Q: What does hybrid DFT (HSE06) give for monoclinic SrNp4O12 (C2/m)?
A: The calculated band gap is 2.01 eV.

Q: What does DFT (r2SCAN) give for the (0001) surface of rhombohedral RbBiO3 (R-3)?
A: The surface energy is 0.21 J/m².

Q: What does DFT (r2SCAN) give for La2ScRh4As3 (P-4m2)?
A: The quadrupole coupling size (Sc) is 9.43 MHz and the highest NQR line (Sc) is 2.02 MHz.

Q: What does r²SCAN+SOC give for tetragonal AlPSe4 (P-42c)?
A: The undoped Seebeck coefficient (900 K) is -422 μV/K.

Task: estimate the DFT (PBEsol) result for AgCuAl (Imma).
Answer: energy of formation -0.13 eV per atom

Task: estimate the DFT (PBEsol) result for trigonal Ga5Al3N6As2 (P3m1).
Answer: lattice constant a 3.322 Å, lattice constant c 22.48 Å, density 5.128 g/cm³ and mean distance to the nearest neighbour 1.995 Å

Task: estimate the DFT (r2SCAN) result for tetragonal Ti5Si2P (I4/mcm).
Answer: reflectance (450 nm) 46 %, reflectance (550 nm) 50 %, reflectance (633 nm) 48 % and reflectance (650 nm) 48 %

Q: What does hybrid DFT (HSE06) give for tetragonal TiGe2 (I4/mmm)?
A: The calculated band gap is 0.00 eV.
Experimentally, TiGe2 (Fddd) has a band gap of 0 eV (metallic, no gap).

Task: estimate the DFT (r2SCAN) result for tetragonal Ca5Ge3 (I4/mcm).
Answer: highest mode slope 6.5 cm-1/GPa, highest mode Gruneisen parameter 1.12, least Gruneisen parameter of modes from 50 cm-1 0.0 and bulk modulus 41 GPa

Q: What does hybrid DFT (HSE06) give for SrHfO3 (Pnma) (on the r2SCAN structure)?
A: The calculated band gap is 5.81 eV.
As measured, SrHfO3 (Pnma) has a band gap of 6.1 eV (film, spectroscopic ellipsometry).

Task: estimate the DFT (r2SCAN) result for orthorhombic Ca3Cu12NiO16 (Fmm2).
Answer: density 5.85 g/cm³, energy above competing phases 62 meV/atom and cohesive energy 4.43 eV/atom

Q: What does DFT (PBEsol) give for the (100) surface of AgAlTe2 (Pmn21) (8.8 Å film)?
A: The surface electron affinity is 4.08 eV.

Q: What does r²SCAN+SOC give for the neutral tellurium vacancy (4-fold site) in monoclinic Sr2Bi2O2Te3 (C2/m) (27-atom simulation cell)?
A: The calculated widest gap near the Fermi level is 0.448 eV and the calculated gap between filled and empty levels is 0.448 eV.

Q: What does MS-PBEl give for cubic CrGe (P2_13)?
A: The volume is 13.7 Å³ per atom.

Task: estimate the DFT (LDA) result for trigonal InGeS3 (P-31m).
Answer: hole mass (harmonic mean over directions) 0.596 m_e

Q: What does DFT (PBEsol) give for rhombohedral Ga3AlN3As (R3m)?
A: The lowest optical phonon at the zone centre (negative if imaginary) is 130.5 cm⁻¹.

Q: What does DFT (r2SCAN) give for TiRhGe (P-62m)?
A: The colour CIELAB (L*) is 77, the colour CIELAB (a*) is 1, the colour CIELAB (b*) is -4 and the colour CIELAB (C*) is 4.

Task: estimate the hybrid DFT (HSE06) result for orthorhombic Ta2O5 (Pmma).
Answer: calculated band gap 3.42 eV
Experiment gives Ta2O5 (phase not stated) a band gap of 4.2 eV (300 K).

Q: What does DFT (r2SCAN) give for the (0001) surface of CaCu5-type SrCu5 (P6/mmm) (terminated by SrCu2 over 3 Cu)?
A: The work function is 2.77 eV.

Task: estimate the DFT (r2SCAN) result for tetragonal Sc2Mg2IrIn6 (P4/mmm).
Answer: permittivity at 633 nm (ε1) -4.4 and permittivity at 633 nm (ε2) 22

Q: What does DFT (r2SCAN) give for Zr3Ga2N2 (P-3m1)?
A: The density is 6.68 g/cm³, the cohesive energy is 5.85 eV/atom and the states at Fermi level is 0.457 per eV per atom.

Task: estimate the r²SCAN with HSE06 band edges result for a nitrogen-for-oxygen substitution in rhombohedral AuOF (R-3).
Answer: zero phonon line (hole capture at charge -1) 2.57 eV, relaxation energy (hole capture at charge -1) 0.53 eV, mean phonon energy (hole capture at charge -1) 52 meV, lower bound on the Huang Rhys factor (hole capture at charge -1) 10.3 and emission peak if radiative (hole capture at charge -1) 2.04 eV

Q: What does DFT (r2SCAN) give for the neutral oxygen vacancy in α-TeO2 (oxygen-rich environment)?
A: The defect formation energy is 2.66 eV.

Q: What does DFT (r2SCAN) give for monoclinic Zr2RuIn (P2/m)?
A: The electrons per atom (filled shells, In 5p) is 2.4 and the band centre from the Fermi level (filled shells, In 5p) is -2.71 eV.